Computed values

Q: What does DFT-r2SCAN give for Fe2Co (space group P-3m1)?
A: The lattice parameter along the a axis is 4.009 angstrom, the cell length c is 4.924 angstrom, the theoretical density is 8.268 g/cm^3, the mean NN distance is 2.455 angstrom, the d_min(Fe–first shell) is 2.454 angstrom and the longest Fe–neighbour distance in the first coordination sphere is 2.464 angstrom.

Task: estimate the r²SCAN+D3(BJ) result for SNF (space group P-42_1c) (under 2 GPa pressure).
Answer: lattice parameter along the a axis 8.834 angstrom, theoretical density 2.784 g/cm^3, mean NN distance 1.573 angstrom, d_min(N–first shell) 1.540 angstrom and longest N–neighbour distance in the first coordination sphere 1.643 angstrom
In the lab, SNF (P-421c) at ambient pressure shows a = 9.193, c = 4.299 Å (single crystal, X-ray diffraction). In the lab, SNF (P-421c) at ambient pressure shows a density of 2.326 g/cm³.

Task: estimate the DFT-r2SCAN result for Cu3AgIn5 (space group I-4m2).
Answer: lattice parameter along the a axis 4.417 angstrom, cell length c 18.64 angstrom, theoretical density 7.966 g/cm^3 and mean NN distance 2.676 angstrom

Task: estimate the DFT-PBEsol result for a Mg atom occupying a Ca lattice site (Mg_Ca) (site 1 of 2) in Ca2Al3Si4 (space group P2_1) (substituted fraction x = 1/8).
Answer: lattice parameter along the a axis 5.615 angstrom, b 7.909 angstrom, cell length c 7.883 angstrom, avg. dopant–NN distance (18 neighbors) 3.269 angstrom and ΔV/V (per-atom volumes) -0.493 %

Q: What does DFT-HSE06 give for alpha-germanium monotelluride (+0.5% uniaxial deformation along [1-100])?
A: The lattice parameter along the a axis is 4.193 angstrom, the cell length c is 10.92 angstrom, the theoretical density is 6.018 g/cm^3, the mean NN distance is 2.813 angstrom, the d_min(Te–first shell) is 2.813 angstrom and the longest Te–neighbour distance in the first coordination sphere is 3.267 angstrom.
Experimentally, unstrained GeTe (R3m) has a density of 6.2 g/cm³ (approximate). Experimentally, unstrained GeTe (rhombohedral, R3m) has a = 4.17, c = 10.71 Å.

Task: estimate the DFT-PBEsol result for BiSbTe2Se2 (space group Cm) (under 0.5 GPa pressure) (remark: doubtful: the cell's symmetry or starting geometry may have kept it from a lower structure).
Answer: lattice parameter along the a axis 15.63 angstrom, b 4.227 angstrom, cell length c 5.869 angstrom, theoretical density 6.598 g/cm^3, mean NN distance 2.718 angstrom and d_min(Se–first shell) 2.618 angstrom

Task: estimate the DFT-r2SCAN result for an I atom occupying a Se lattice site (I_Se) (3-fold site) in a sheet of hafnium triselenide (substituted fraction x = 1/48).
Answer: lattice parameter along the a axis 3.746 angstrom, b 5.432 angstrom, thickness between the outermost atoms 6.532 angstrom, mean nearest-neighbor distance d_NN of the dopant site 2.802 angstrom and ΔA_atom/A_atom -0.368 %

Q: What does DFT-r2SCAN give for LaPtGe2 (space group Cmcm)?
A: The lattice parameter along the a axis is 4.418 angstrom, the b is 17.30 angstrom, the cell length c is 4.429 angstrom, the theoretical density is 9.405 g/cm^3, the mean NN distance is 2.692 angstrom and the d_min(Ge–first shell) is 2.472 angstrom.
Experimentally, it has a = 4.377, b = 17.186, c = 4.394 Å (X-ray diffraction, on the paper's own axes).